C14H8S2 (P2_1/c, #14) by r²SCAN+D3(BJ) (remark: doubtful: two programs disagree under rVV10) → lattice constant c 7.876 Å; vs expt.: a = 11.809, b = 5.854, c = 7.96 Å (single crystal, 123 K, single-crystal X-ray diffraction, on the paper's own axes)
Cd2TaAlB8 (P6/mmm, #191) by r2SCAN meta-GGA (remark: doubtful) → lattice constant c 15.03 Å, mean distance from the Cd site to its 12 nearest neighbours 2.789 Å